Simulation summary

hcp hafnium, strained +4.5% in shear between [0001] and [11-20] / PET-OMat-S (machine-learned potential) / strain energy: 7.110 meV/atom / shear stress: 2.280 GPa
NiCo4La [P-6m2] / r²SCAN / theoretical density: 8.27 g/cm³ / energy relative to the most stable decomposition products: 107 meV/atom / E_coh per atom: 4.56 eV atom⁻¹ / DOS(E_F): 0.70 per eV per atom
Ti3MgB8 [P6/mmm] / PET-OMAD-S (machine-learned potential) / C44: 203.1 GPa / maximum zone-centre phonon frequency ω_max of the modelled cell: 908.3 cm-1 / mixing enthalpy with respect to P6/mmm MgB2 and P6/mmm TiB2: 17.82 meV/atom / VRH Poisson's ratio: 0.106 / longitudinal wave speed c_L in a polycrystal: 10.99 km/s / transverse acoustic velocity v_T in polycrystalline form: 7.298 km/s
Mn7Ni4CdF24 [Cmm2] / r²SCAN+U / theoretical density: 4.33 g/cm³ / energy relative to the most stable decomposition products: 9 meV/atom
magnesium oxide, (001) in-plane biaxial strain of -1.2% / GGA-PBEsol / lowest optical-branch frequency at the BZ center (negative for an imaginary mode): 356.1 cm-1
antifluorite magnesium silicide / GGA-PBE / volume: 21.5 Å³/atom; vs observed: volume 21.22 Å³/atom (diffraction)
Pd2AgSn [P-6m2], on the lattice of Au2AgSn / r²SCAN / ρλ perpendicular to the c-axis: 14.01 10⁻¹⁶ Ω m² / ρ_0λ along c: 19.23 10⁻¹⁶ Ω m²
MnMgB4 [Pbam] / a learned potential, quasi-harmonic to first order, on a structure that the potential relaxed and DFT didn't / orientationally averaged coefficient of linear thermal expansion α at 300 K from a machine-learned interatomic potential: 8.2 ppm/°C / average coefficient of linear thermal expansion between 300 and 1000 K from a machine-learned interatomic potential: 10.8 ppm/°C / Grüneisen parameter γ at 300 K (MLIP): 1.40 / constant-volume temperature derivative of pressure at 300 K from a machine-learned force field: 4.18 MPa/K / linear thermal expansion coefficient along the a axis at 300 K from a machine-learning potential: 6.4 ppm/°C / b-axis CTE at 300 K (ML potential): 7.5 ppm/°C
Zn2CdS3 [I-4m2] / GGA-PBEsol / m_e*: 0.15 m0
magnesium antimonide [P-3m1] / GGA-PBEsol / unit cell dimension a: 4.555 Å / c: 7.182 Å / theoretical density: 4.071 g/cm³ / average nearest-neighbor distance: 2.877 Å / minimum first-shell distance around Mg: 2.825 Å / maximum first-shell Mg–neighbour separation r_max: 3.246 Å; vs observed: a = 4.582, c = 7.243 Å (α, La2O3 type), density 4.088 g/cm³ (α)
ZrCdIn2 [P4/mmm] / phonons alone in PBEsol, at 300 K / electron mean free path at 300 K: 19.6 nm
cesium selenide [P6_3/mmc] / rev-vdW-DF2 / theoretical density: 4.74 g/cm³ / energy relative to the most stable decomposition products: 26 meV/atom; vs observed: Cs2Se (phase not stated): density 4.39 g/cm³ (pycnometric)
B3AsP2 [R3m] / r²SCAN / total magnetic moment per atom: 0.00 μ_B/atom
mercury in a 900 nm film of Ga19In17N36 with a doping density of 1×10^17 cm^-3 / VASP (PBE+U) / defect level (VBM = 0): 0.7167 eV / voltage at open circuit: 1.36 V
ordered Mg0.5Zn0.5O [R-3m] / PET-OMAD-S (machine-learned potential) / lowest optical-branch frequency at the BZ center (negative for an imaginary mode): 174.2 cm-1 / average lattice thermal conductivity at 300 K: 9.947 W/(m·K) / lattice thermal conductivity perpendicular to the c axis at 300 K: 10.52 W/(m·K) / κ_L along the c axis at 300 K: 8.793 W/(m·K) / κ_l,avg (300 K, no isotope scattering): 10.18 W/(m·K)
TiAg2Cs2Se4 [P4_2/mcm] / GGA-PBE / theoretical density: 4.90 g/cm³ / energy relative to the most stable decomposition products: -54 meV/atom / E_coh per atom: 3.44 eV atom⁻¹